Benchmark for ThCr2Si2-type BaRu2As2

Resistivity at 300 K. Calculations give 26.09 μΩ cm with PBEsol and 28.56 μΩ cm with r2SCAN. In the lab it is 170 μΩ cm (polycrystal, 310 K, DC four-probe).

Band gap. Calculations give 0.00 eV with rSCAN, 0.00 eV with PBE, 0.00 eV with AM05+SOC, 0.00 eV with SCAN, 0.00 eV with revPBE, 0.00 eV with rev-vdW-DF2, 0.00 eV with r²SCAN+rVV10, 0.00 eV with r2SCAN, 0.00 eV with PBEsol, 0.00 eV with PW91, 0.00 eV with HISS, 0.00 eV with LDA, 0.00 eV with HSE06 and 0.00 eV with LDA (VWN). Experiment gives 0 eV (a metal, no gap).

Heat capacity at 300 K. Calculations give 119.5 J/(K mol BaRu2As2) with PBEsol and 118.5 J/(K mol BaRu2As2) with PET-OMAD-S (machine-learned potential). Experiment gives 120 J/(mol K) (heat capacity, polycrystal, 295 K, PPMS calorimetry).

Lattice constant a. Calculations give 4.164 Å with r2SCAN, 4.145 Å with PBEsol and 4.195 Å with PBE. Experiment gives 4.152 Å (ThCr2Si2-type tetragonal, 300 K, powder XRD).

Lattice constant c. Calculations give 12.05 Å with PBEsol, 12.4 Å with r2SCAN and 12.33 Å with PBE. In the lab it is 12.25 Å (ThCr2Si2-type tetragonal, 300 K, powder XRD).

Debye temperature. Calculations give 281 K with r2SCAN, 290.3 K with PBEsol and 269.3 K with PET-OMAD-S (machine-learned potential). In the lab it is 271 K (ThCr2Si2-type tetragonal, ceramic, calorimetric, low-temperature heat capacity).